Computed values

At the r²SCAN level, YNi₅P₂ (Immm, #71) shows a number of 4d electrons per yttrium atom in filled states of 2.3, a band center ε_4d − EF of occupied Y states of -3.18 eV, a number of 3d electrons per nickel atom in filled states of 8.8, a band center ε_3d − EF of occupied Ni states of -2.29 eV, a number of 3p electrons per phosphorus atom in filled states of 3.8 and a band center ε_3p − EF of occupied P states of -5.47 eV. At the r2SCAN+U level, BaNd₂Mn₂O₇ (I4/mmm, #139) (remark: has imaginary modes; may be too low, without LO-TO splitting) shows a maximum phonon frequency of 605 cm-1. At the the RPA on the volume (on PBEsol's orbitals) level, NaCaBe₂(BO₃)₂F (Cc, #9) shows a volume in the random-phase approximation of 10.16 A^3/atom. Experiment gives it a volume of 10.10 Å³/atom (293 K, diffraction). At the r²SCAN level, Sb₈Te₉ (R-3m, #166) shows an atomic volume of 33.8 A^3/atom. In experiments on Sb8Te9 (R-3m), the volume is 31.85 Å³/atom (293 K, diffraction). According to r²SCAN, Mg diffusing interstitially in AlN (P6₃mc, #186) (wurtzite, 2+ charge state) has a migration barrier in the (0 0 1) plane of 1.88 eV and an upper bound on the 3D migration barrier of 2.15 eV. According to MACE-MPA-0+D3(BJ) (machine-learned potential), BaB₂HfO₆ (R-3, #148) (+2% uniaxial strain along [11-20]) has a strain energy of 2.753 meV atom⁻¹ and an applied uniaxial stress (σ > 0 for tension) of 3.404 GPa. According to r²SCAN, a neutral Co vacancy (V_{Co}) in CoGa₂S₄ (I-4, #82) (Co-rich) has a formation enthalpy of 3.25 eV. At the r2SCAN+rVV10 level, the Sb(0001)–NbSi₂(0001) (C40 type) interface shows a work of separation (WoS) of 1.20 J/m², a metal–substrate work of adhesion Wa (not exceeding 2σ_metal) of 0.60 J/m², a contact angle of 0 ° and an equilibrium interfacial distance d0 of 2.23 Å. At the r2SCAN+rVV10 level, NpBr4 (C2/m) shows a total magnetic moment per atom of 0.60 Bohr magnetons per atom. According to HSE06 + spin-orbit coupling, the In₀.₆₈₇₅Al₀.₃₁₂₅As₀.₆₈₇₅Sb₀.₃₁₂₅/Al₀.₈₇₅Ga₀.₁₂₅As₀.₁₈₇₅Sb₀.₈₁₂₅ heterojunction, strained to InAs (001) has a conduction band offset Ec(Al₀.₈₇₅Ga₀.₁₂₅As₀.₁₈₇₅Sb₀.₈₁₂₅) − Ec(In₀.₆₈₇₅Al₀.₃₁₂₅As₀.₆₈₇₅Sb₀.₃₁₂₅) of 0.829 eV, a valence band offset Ev(In₀.₆₈₇₅Al₀.₃₁₂₅As₀.₆₈₇₅Sb₀.₃₁₂₅) − Ev(Al₀.₈₇₅Ga₀.₁₂₅As₀.₁₈₇₅Sb₀.₈₁₂₅) of -0.023 eV, a calculated band gap of In₀.₆₈₇₅Al₀.₃₁₂₅As₀.₆₈₇₅Sb₀.₃₁₂₅ of 0.635 eV and a calculated band gap of Al₀.₈₇₅Ga₀.₁₂₅As₀.₁₈₇₅Sb₀.₈₁₂₅ of 1.441 eV. According to r2SCAN+rVV10, NbCl₄ (C2/m, #12) has an effective mass of holes in the b direction of 25 m_0. According to r2SCAN+rVV10, Sn₅As₂Te₂ (P-3m1, #164) has a density ρ of 6.59 g/cc, an E_compound − E_competing phases of 29 meV atom⁻¹, a cohesive energy of the solid of 3.28 eV/atom and a DOS at the Fermi level of 0.18 per eV per atom. According to r2SCAN, from the optical spectrum, Co₃Ti₁₅N₁₁ (P4/mmm, #123) has a ħω_p (Drude) of 4.57 eV. According to Boltzmann equation in r2SCAN, Ca2Zr3O8 (C2/m) has a coherence fraction κC/(κP + κC) at 600 K from r2SCAN BTE calculations of 17.43 %, a κL,max/κL,min at 600 K (r2SCAN, BTE) of 1.59, a κ_lat along the lowest-conductivity axis (T = 600 K, BTE, r²SCAN) of 2.38 W/mK, a mean phonon Γ/ω at 600 K (r2SCAN BTE) of 4.62 % and an orientationally averaged κ_lat at 600 K from r2SCAN of 3.24 W/mK. According to r2SCAN shifted to the HSE06 gap + spin-orbit coupling, LiPb2Br4Cl (C2/m) has a photon energy at which the direct absorption coefficient reaches 1 μm⁻¹ of 3.31 eV, a calculated absorption onset energy minus bandgap of 0.22 eV, a photon energy at which the direct absorption coefficient reaches 10 μm⁻¹ of 3.69 eV, a direct-transition absorption coefficient α(589 nm) of 0.00 per μm and a η_max of an ideal 0.5 μm thick solar cell (direct transitions only) of 2.0 %. At the r²SCAN level, ε-Ag₃Sn shows a stiffness coefficient c44 of 21.2 GPa, a stiffness coefficient c55 of 28.8 GPa and a stiffness coefficient c66 of 31.2 GPa. According to r²SCAN, V₃MnRu₂ (P4/mmm, #123) has a maximum ρλ over the transport axes of 12.4 ×10⁻¹⁶ Ω m² and a degree of transport spin polarisation of 29 %. According to r2SCAN+D3(BJ), ScAs₃Te₆ (R3m, #160) has an electron effective mass m* of 0.14 m_0. At the r2SCAN+rVV10 level, K₃Na₂TlBr₆ (C2/m, #12) shows an electron effective mass m* of 0.88 m_0. According to r2SCAN+rVV10, MgHgI₂ (R-3m, #166) has a magnitude of the I quadrupole coupling constant of 6.35 MHz and a highest I NQR frequency of 1.91 MHz. At the r²SCAN level, Hf₄Ir₅Zn (P4/mmm, #123) shows a maximum ρλ over the transport axes of 151 ×10⁻¹⁶ Ω m². According to PBE0-1/3, SrB2ZrS3O3 (P1) has a calculated VBM–CBM gap of 4.74 eV. At the DD-r2SCANH level, N2S3O (Cc) shows a calculated VBM–CBM gap of 4.20 eV. At the PBEsol level, Zr3Ga (Pm-3m) shows an atomic volume of 19.8 A^3/atom.